At the DFT-r2SCAN level, cubic ScNi4Al (F-43m, cubic) shows a shear modulus of 68.1 GPa and a Young's modulus of 181 GPa.
According to r2SCAN+rVV10, trigonal K2O (P-3m1, trigonal) has a volume of 24 Å³/atom. In the lab, K2O (Fm-3m) shows a volume of 22.22 Å³/atom (diffraction).